What is the first ionization potential of samarium (Sm)? It is 545 kJ/mol.

The first ionization potential of actinium (Ac) is 519 kJ/mol.

For promethium (Pm), the first ionization potential is 539 kJ/mol.

The element Cm has a first ionization potential of 578 kJ/mol.

The first ionization potential of the thorium (Th) atom is 609 kJ/mol.

Cf's first ionization potential is 606 kJ/mol.

The element chlorine (Cl) has a first ionization potential of 1251 kJ/mol.

The first ionization potential of argon (Ar) is 1521 kJ/mol.

The first ionization potential of indium (In) is 558 kJ/mol.

The first ionization potential of chromium (Cr) is 653 kJ/mol.